When Ag2IrF6 in C2/m is calculated with r2SCAN (remark: In frozen waves, with the same functional and other k-points, the mode nearest to the one at 582i cm⁻¹ lies at 556i, so that frequency is doubtful), the bulk modulus B is 58 GPa. When Ca2NiAs2 in C2/m is calculated with r2SCAN, the worst-axis ρ_0λ is 123 ×10⁻¹⁶ Ω m². When Y4Rh2IrCu in P4/mmm is calculated with r2SCAN, the Fermi-level DOS including spin-orbit effects is 0.53 per eV per atom and the atomization energy per atom with SOC is 5.35 eV per atom. We ran r²SCAN with HSE06's shift on amorphous As19Ge9Te54Se18 (remark: a learned potential made the glass) and found that its n (λ = 1550 nm) is 4.205. When orthorhombic BiNbO4(010) covered by monoclinic HfZrO4(10-2) [ferroelectric hafnia (210)] is calculated with r²SCAN+rVV10, the interfacial work of separation is 1.37 J/m², the minimum interfacial distance is 2.05 Å and the interface dipole potential is 1.23 eV. When orthorhombic NiGe(001) covered by orthorhombic CrB(021) is calculated with r²SCAN+rVV10, the interfacial work of separation is 3.67 J/m², the minimum interfacial distance is 1.98 Å and the contact potential difference is 0.88 eV. When hole carriers in Nb2FePtSn2 in I-42d is calculated with HSE06+SOC, the maximum power factor divided by relaxation time at 300 K is 18 ×10¹⁰ W/(m K² s), the maximum power factor divided by relaxation time at 600 K is 43 ×10¹⁰ W/(m K² s) and the maximum power factor divided by relaxation time at 900 K is 67 ×10¹⁰ W/(m K² s). Experiment gives Ni3Sn4 (C2/m) a = 12.214, b = 4.06, c = 5.219 Å (diffraction, on the paper's own axes). When Ni3Sn4 in C2/m is calculated with r2SCAN, the lattice parameter along the a axis is 12.181 Å, the lattice parameter b is 4.060 Å, the c lattice constant is 5.200 Å and the unit-cell angle β is 105.09 °. We ran r2SCAN on HfFe2Pd9 in P4/mmm and found that its principal EFG component V_zz at the Hf site is -1.50 ×10²¹ V/m², its quadrupole asymmetry parameter for hafnium is 0.00, its magnitude of e²qQ/h at the Hf site is 122 MHz, its frequency of the uppermost Hf NQR line is 26.2 MHz, its principal EFG component V_zz at the Fe site is 0.17 ×10²¹ V/m² and its quadrupole asymmetry parameter for iron is 0.00. When unstrained TaS2 (2H, P63/mmc) is measured, the highest zone-centre phonon is 404 cm⁻¹ (single crystal, 300 K, Raman spectroscopy). We ran r²SCAN+D3(BJ) on 4Hb-TaS2 in P63/mmc (-2.25% biaxial strain in the (11-20) plane, other dimensions held) (remark: without LO-TO splitting) and found that its ω_max(Γ) is 408 1/cm. When K2Th2S5 in Cmce is calculated with r²SCAN+rVV10, the nearest-neighbour bond length d(Th–S) is 2.75 Å and the nearest-neighbour bond length d(K–S) is 3.14 Å. When MnGa3O6 in P-1 is calculated with HSE06, the theoretical direct band gap is 3.24 eV.